First-principles data

Compound  Symmetry  Case  measured  Theory  Result
Ba<sub>2</sub>Ge<sub>3</sub>InZn<sub>4</sub>  No. 115  -  -  r²SCAN  colour CIELAB (L*) 76; colour CIELAB (a*) 1; colour CIELAB (b*) -5; colour CIELAB (C*) 5
RbNaIn2Si2  P4mm  -  -  GAM  lowest optical phonon at the zone centre (negative if imaginary) 60.54 cm⁻¹
CrVO4-type iron phosphate  -  -  density = 3.84 g/cm³ (ε, metastable high-pressure polymorph), bulk modulus = 104 GPa (high-pressure neutron powder diffraction)  r²SCAN+U  shear modulus 72.9 GPa; Young's modulus 180 GPa; Poisson ratio 0.23; density 3.85 g/cm³; hydrostatic bulk modulus 104 GPa; universal anisotropy index 0.35
Ga<sub>2</sub>N<sub>8</sub>Sn<sub>3</sub>Zn<sub>3</sub>  No. 81  -  -  PET-MAD-S 1.6+D3(BJ) (machine-learned potential)  bulk modulus 158 GPa
magnesium titanate  No. 2  (100) facet, 15.1 Å thin film  -  GGA-PBEsol  surface electron affinity 2.1 eV
AlGa<sub>8</sub>Zn<sub>2</sub>  No. 12  -  -  r²SCAN  volume 19 Å³ per atom
ScAlN2  Pmc21  -  -  r²SCAN  rms displacement along one axis at 298 K (Sc) 0.067 Å; rms displacement along one axis at 298 K (Al) 0.065 Å; rms displacement along one axis at 298 K (N) 0.071 Å
AsOPdV  No. 129  -  -  r²SCAN  log moment slope with log volume 0.84; hydrostatic bulk modulus 68.0 GPa
CaLu<sub>2</sub>S<sub>4</sub>  No. 62  -  -  r²SCAN  field gradient Vzz (Ca) -0.69 ×10²¹ V/m²; field gradient's asymmetry (Ca) 0.67; quadrupole coupling size (Ca) 0.682 MHz; highest NQR line (Ca) 0.139 MHz
Tb3SiBr3  I4132  -  -  r²SCAN+rVV10  interband ε2 (0.5 eV) 24; interband ε2 (0.75 eV) 23; interband ε2 (1 eV) 13; interband ε2 (1.25 eV) 8.6; interband ε2 (1.5 eV) 6.6; interband ε2 (2 eV) 5.2
BaH<sub>10</sub>Sr<sub>4</sub>  No. 166  -  -  r²SCAN  distance to the next valence band 0.48 eV
CsCuInBr6  P1  -  -  r²SCAN+rVV10  electron density of states mass 13 m_e; effective density of conduction states at 300 K 1.2e+21 per cm³; distance to the next conduction band of its spin 1.90 eV; hole mass 7.9 m_e; hole density of states mass 11 m_e; effective density of valence states at 300 K 9.4e+20 per cm³